Crystal & Space group & System & observed & Functional & Remark & Result \\
\hline
CuAl2-type NiTa$_2$ & I4/mcm, No. 140 & In on the Ta site, 1 in 16 & - & GGA-PBEsol & - & substitutional energy 0.73 eV \\
fluorite-type SrF$_2$ & - & - & volume 15.54 Å³/atom (diffraction) & GGA-PBEsol & - & volume per atom 15.9 Å^3/atom \\
Hf$_3$YN$_3$ & R$\bar{3}$m, No. 166 & - & - & r²SCAN & - & theoretical density 11.26 g cm⁻³; formation energy with respect to competing phases 27 meV atom⁻¹; cohesive energy of the solid 7.05 eV per atom; D(E$_F$) 0.42 per eV per atom \\
Cu$_2$YLa & Amm2, No. 38 & - & - & r²SCAN & - & second-order elastic constant C$_{11}$ 89.4 GPa; second-order elastic constant C$_{12}$ 47.1 GPa; second-order elastic constant C$_{13}$ 46.3 GPa; second-order elastic constant C$_{22}$ 71.0 GPa; second-order elastic constant C$_{23}$ 57.6 GPa; second-order elastic constant C$_{33}$ 71.6 GPa \\
PbMnSe$_2$O$_8$ & R32, No. 155 & - & - & r2SCAN+U shifted to the HSE06 gap & - & RI (long-wavelength limit) 1.92; electronic contribution to the dielectric constant 3.70; n(589 nm) 1.96; long-wavelength birefringence 0.034; optical anisotropy Δn (589 nm) 0.036; constringence 35 \\
Zn$_2$Mn$_2$C & P$\bar{3}$m1, No. 164 & - & - & r²SCAN & - & total magnetic moment per atom 1.03 μB/atom \\
Pa$_2$H$_2$SeS & P$\bar{3}$m1, No. 164 & - & - & r²SCAN & - & magnitude of m$_s$(Pa) with SOC 0.77 Bohr magnetons \\
Ba4MnGa2S6F4 & Cmce & - & - & r²SCAN & - & heat capacity per unit mass at constant volume and 298 K 0.387 kJ/(kg K) \\
AuPd$_2$RhSc$_4$ & R$\bar{3}$m, No. 166 & - & - & r²SCAN & - & Im ε$_{inter}$ at ħω = 3 eV 5.3; Im ε$_{inter}$ at ħω = 5 eV 11 \\
AuIrMnV & Pmmm, No. 47 & - & - & PBEsol+DMFT & - & largest long-lived d-shell local moment in the paramagnetic state 2.593 Bohr magnetons; largest instantaneous d-electron local moment 3.083 Bohr magnetons \\
ordered Sc$_{0.125}$Ga$_{0.875}$N & Cm, No. 8 & vanadium on the Sc site, in the growth that favours it most & - & r2SCAN with HSE06 band edges & further charges may be stable & midgap formation energy -0.40 eV \\
YC$_2$ deposited on AlGaN$_2$(10$\bar{1}$0) & - & - & - & r2SCAN with HSE06 band edges & this method failed its lab check & n-type SBH 1.71 eV; p-type SBH 2.47 eV \\
ZnPb$_3$S$_4$ & P4/mmm, No. 123 & - & - & r²SCAN & - & volume per atom 24.7 Å^3/atom \\
Tb$_2$CoS$_2$O$_{14}$Te$_2$ & P$\bar{1}$, No. 2 & - & - & r2SCAN+U & - & formation energy -2.15 eV per atom \\
Cd$_4$Te$_2$SeS & I$\bar{4}$2m, No. 121 & F on the Te site & - & r2SCAN+rVV10 with HSE06 band edges & - & PL band width W(300 K) for hole capture by the -1 state 0.37 eV \\
Mn2CrSbO6 & P21/c & at 300 K & - & r2SCAN+U & - & frequency at which the normalised accumulated lattice thermal conductivity for 100 nm crystallites reaches 50% 82 cm^-1; frequency at which the normalised accumulated lattice thermal conductivity for 100 nm crystallites reaches 90% 317 cm^-1 \\